DFT results

| Compound | Space group | Case | Functional | Result | experimental value |
|---|---|---|---|---|---|
| MgO | Fm-3m, no. 225 | - | GW (G0W0 from PBE) | calculated band gap 7.3 eV | band gap 7.83 eV |
| orthorhombic perovskite TiFeO3 | - | - | r2SCAN+U | largest atomic moment 3.42 μB; lead of parallel spins over the best other order -18 meV per magnetic atom | TiFeO3 (R-3): ordered moment 4 μB (for Fe, approximate, neutron diffraction) |
| Li2GeTe2 | P-3m1, no. 164 | - | r2SCAN, of the electrons alone, at long wavelengths | birefringence 1.151; refractive index 3.690 | - |
| Pb2Mn4O9F2 | C2/m, no. 12 | - | DFT-r2SCAN | largest spin moment on one atom 2.920 μB | - |
| ZrGeTe | P4/nmm, no. 129 | - | DFT-r2SCAN | density 6.76 g/cm³; energy above competing phases -49 meV/atom; cohesive energy 4.84 eV/atom; states at Fermi level 0.22 per eV per atom | density 7.51 g/cm³ (tetragonal, directly measured, not X-ray) |
| Cr8Fe3S16 | C2/m, no. 12 | - | DFT-r2SCAN | magnetic moment 0.4 μB/atom | - |
| akimotoite (MgSiO3) | R-3 | at 12 GPa | GLLB-SC | electron effective mass 0.46 m_e | - |
| RuNiLiGe | P4_2/mmc, no. 131 | - | DFT-r2SCAN | formation energy -0.3 eV/atom | - |
| Rb2Se | Pnma, no. 62 | temperature: 300 | Boltzmann equation in PET-MAD, on a structure that the potential relaxed and DFT didn't | mean lattice thermal conductivity at 300 K by the Boltzmann equation in a learned potential 0.54 W/(m K); lattice thermal conductivity in its best direction at 300 K by the Boltzmann equation in a learned potential 0.61 W/(m K); lattice thermal conductivity in its worst direction at 300 K by the Boltzmann equation in a learned potential 0.51 W/(m K); ratio of the best direction's lattice thermal conductivity to the worst's at 300 K by the Boltzmann equation in a learned potential 1.19; mean lattice thermal conductivity with one isotope of each element at 300 K by the Boltzmann equation in a learned potential 0.54 W/(m K); mean width of the phonons, as a share of their frequency, at 300 K by the Boltzmann equation in a learned potential 6.5 % | - |
| Pt4LaRb | R-3m, no. 166 | - | DFT-r2SCAN | formation energy -0.7 eV/atom | - |
| Pd2CuSn | Pmmn | - | DFT-r2SCAN | magnetic moment 0.0 μB/atom | - |
| zincblende Sn0.5Ge0.5 | - | ε_biax = +1.5% in the (001) plane | WC | volume 29 Å³/atom | - |
| AlMgLiF6 | P4_2nm, no. 102 | - | DFT-HSE06 | calculated band gap 10.1 eV | - |
| KO3Cl phase II | R3m, no. 160 | - | DFT-PBE | volume 18 Å³/atom | KO3Cl (P21/m): volume 17.05 Å³/atom (diffraction) |
| TlLi5S4 | P-3m1, no. 164 | - | DFT-r2SCAN | density 3.26 g/cm³; energy above competing phases 38 meV/atom; cohesive energy 3.35 eV/atom | - |
| CrSO4Cl | C2/c, no. 15 | - | r2SCAN+U | volume 14 Å³/atom | - |